## Ca₃Sn₁₃ (Amm2)
r2SCAN results
nearest neighbours (Sn–Sn): 3.01 Å
nearest neighbours (Ca–Sn): 3.35 Å

## Tl4IrS4 (C2/m)
PBEsol results
density: 9.441 g/cm³
mean distance to the nearest neighbour: 2.577 Å
lattice constant a: 10.51 Å
lattice constant b: 7.035 Å
lattice constant c: 5.473 Å
β of the conventional cell: 98.56 °

## film of GdAlO₃ (100) on ferroelectric orthorhombic HfO₂ (110)
r²SCAN+rVV10 with HSE06 band edges results
remark: 4f levels left out
valence offset (film less substrate): -0.253 eV
conduction offset (film less substrate): 0.543 eV

## NaCl-type cadmium(II) telluride
r²SCAN+rVV10 results
mean Bader charge (Cd): 0.68 e
mean Bader charge (Te): -0.68 e

## AgAlSnTe4 (I-4)
HSE06 results
calculated least direct gap: 1.68 eV
density: 5.34 g/cm³
energy above competing phases: -2 meV/atom

## Na₅NbS₄Cl₂ (Amm2)
r²SCAN+rVV10 results
mean Bader charge (Na): 0.87 e
mean Bader charge (Nb): 1.97 e
mean Bader charge (S): -1.14 e
mean Bader charge (Cl): -0.88 e

## amorphous Si78B13Al9 oxynitride with 10% N
r²SCAN+rVV10 results
remark: a learned potential made the glass
longitudinal speed of sound: 6.00 km/s
transverse speed of sound: 3.55 km/s

## film of CuInS₂ (110) on ZnSe (110)
HSE06 results
valence offset (film less substrate): 0.42 eV

## Sc2NiGa3 (Cm)
r2SCAN results
states at the Fermi level: 0.47 per eV per atom

## YScMgAg (F-43m)
r2SCAN results
absorption of a small sphere in water (400 to 700 nm): 23 μm²/μm³
absorption of a small sphere in water (700 to 1350 nm): 8.9 μm²/μm³

## AlGeTe3 (Cmc21)
r²SCAN+rVV10 results
colour CIELAB (L*): 66
colour CIELAB (a*): -3
colour CIELAB (b*): -8
colour CIELAB (C*): 9

## MgCu₂Si₂ (I4/mmm), (2 1 3) facet
PBEsol results
work function: 4.39 eV

## gallium sesquitelluride (Ga₂Te₃) (Imm2)
r²SCAN+rVV10 results
energy above hull: 11 meV/atom
cohesive energy: 3.09 eV/atom
density: 5.54 g/cm³
formation energy with spin-orbit coupling: -0.364 eV/atom
lab value: Ga2Te3 (F-43m): cohesive energy = 3.04 eV per atom (heats of formation); Ga2Te3 (sphalerite, F-43m): density = 5.75 g/cm³; Ga2Te3 (α, F-43m): formation enthalpy = -239 kJ/mol

## Hf₂Zr₂TiSe₁₀ (R3m)
PBEsol results
density of states within about 0.4 eV of the Fermi level: 0.458 states/eV per atom

## Zr₂TiCu (P4/mmm), ε_biax = +1% in the (100) plane
AM05 results
density of states within about 0.2 eV of the Fermi level: 0.832 states/eV per atom
mean Fermi velocity: 2.832 10⁵ m/s

## HfTaN₃ (Ibca)
r2SCAN results
formation energy: -1.58 eV per atom

## Au3TaTe4 (P-43m), (110) surface, ending in half a plane of Au2Te2 over AuTaTe2, from the bulk band edges
HSE06 results
surface ionization energy: 4.66 eV

## ordered Zr₂Ge₀.₅Si₀.₅ (P4/mcc), neutral Ge-on-Si antisite defect, supercell size: 24 atoms
r2SCAN results
density of states within about 0.4 eV of the Fermi level: 0.511 states/eV per atom

## weberite-type La₃NbO₇ (Pnma)
r2SCAN results
volume: 15.1 Å³ per atom
lab value: volume = 14.94 Å³/atom (diffraction)

## strontium gallate (SrGa₂O₄) (P2₁/c), neutral vacancy on the Sr sublattice, 4e (0.46, 0.74, 0.15), Sr-rich environment
r2SCAN results
unrelaxed formation energy: 11.70 eV
change of net moment: 2 μB

## Cu2PbSnSeTe3 (Ama2)
PBEsol results
volume: 29.9 Å³ per atom

## NiCo₂Se₆ (C2/m)
r²SCAN+rVV10 results
absorption of a small sphere in water (400 to 700 nm): 16 μm²/μm³
absorption of a small sphere in water (700 to 1350 nm): 5.7 μm²/μm³

## LaHf₅ (P-62m)
r2SCAN results
field gradient Vzz (La): -1.51 ×10²¹ V/m²
field gradient's asymmetry (La): 0.00
quadrupole coupling size (La): 7.52 MHz
highest NQR line (La): 1.61 MHz

## CsYbP₂O₇ (P2₁/c)
r2SCAN results
energy above hull: 0.0 meV/atom
cohesive energy: 5.48 eV/atom
density: 4.41 g/cm³
formation energy with spin-orbit coupling: -2.826 eV/atom

## YMo2SiC (Cmcm)
r2SCAN results
permittivity at 633 nm (ε1): 0.82
permittivity at 633 nm (ε2): 21

## Hg₃Ta₂(SO₄)F₁₀ (Fdd2)
r²SCAN+rVV10 results
calculated least direct gap: 3.05 eV
calculated band gap with spin-orbit coupling: 3.05 eV

## Ta₂Au (Fmmm)
r2SCAN results
field gradient Vzz (Ta): -5.57 ×10²¹ V/m²
quadrupole coupling size (Ta): 427 MHz
highest NQR line (Ta): 91.0 MHz

## Zr₂Pd₂Cu₂InAl (P-4m2)
r2SCAN results
quadrupole coupling size (Cu): 5.37 MHz
highest NQR line (Cu): 2.80 MHz
field gradient Vzz (In): 0.29 ×10²¹ V/m²
field gradient's asymmetry (In): 0.00
quadrupole coupling size (In): 5.35 MHz
highest NQR line (In): 0.892 MHz

## Nb₆CoAs₂ (P-62m)
r2SCAN results
remark: metallic, and in good metals electrons carry most of the heat
bulk over shear modulus: 2.47
longitudinal sound speed: 5.98 km/s
transverse sound speed: 3.07 km/s
mean sound speed: 3.43 km/s
Debye temperature: 401 K
minimum lattice thermal conductivity: 1.0 W/(m K)

## RuAl(110) on ZrO2(210) (polar orthorhombic hafnia structure)
r²SCAN+rVV10 results
remark: this method failed a lab check: a work of adhesion's change between two substrates
work of separation: 1.48 J/m²
work of adhesion (at most twice the metal's surface energy): 1.48 J/m²
contact angle: 117 degrees

## Y5Ru4Rh (P4/mmm)
r2SCAN results
absorption of a small sphere in water (400 to 700 nm): 20 μm²/μm³
absorption of a small sphere in water (700 to 1350 nm): 8.2 μm²/μm³

## K₃YPu₂S₆ (C2/m)
r²SCAN+rVV10 results
energy above hull: 0.0 meV/atom
cohesive energy: 4.80 eV/atom
density: 4.65 g/cm³
formation energy with spin-orbit coupling: -2.039 eV/atom